When Ba3Mn2O8 [R-3m] is calculated with derived from a Pourbaix diagram (r2SCAN+U, with tabulated energies of ions and oxides), the maximum Pourbaix decomposition energy per Mn atom at pH 14 from 0.6 to 1.5 V is 1.47 eV.